Simulation summary

Q: What does r²SCAN give for Rh2FeIn in P4/mmm, #123?
A: The mean atomic volume is 14.9 Å^3/atom.

Task: estimate the HSE06 result for IrAsTe in Pca21 (-1.5% uniaxial strain along [010]).
Answer: mean atomic volume 19.4 Å^3/atom

Q: What does r2SCAN+rVV10 give for Mo2S3 in P21/m, #11?
A: The mean atomic volume is 16.5 Å^3/atom.
In the lab, it shows a volume of 16.48 Å³/atom (diffraction).

Task: estimate the r2SCAN+rVV10 result for Li2BaGeTe4 in I-42m.
Answer: mean atomic volume 31.7 Å^3/atom

Q: What does r²SCAN give for Nb2VSn in Ama2, #40?
A: The mean atomic volume is 17.8 Å^3/atom.

Q: What does MACE-MPA-0 (machine-learned potential) give for SrAgBi in I41md, #109 (under an applied pressure of 2 GPa)?
A: The mean atomic volume is 30.4 Å^3/atom.
As measured, SrAgBi (P63/mmc) at ambient pressure has a volume of 29.10 Å³/atom (diffraction).

Q: What does r²SCAN give for SrMg2Ga4Al in R-3m?
A: The mean atomic volume is 21.4 Å^3/atom.

Q: What does r²SCAN give for SrNiAuZn in R3m?
A: The mean atomic volume is 21.5 Å^3/atom.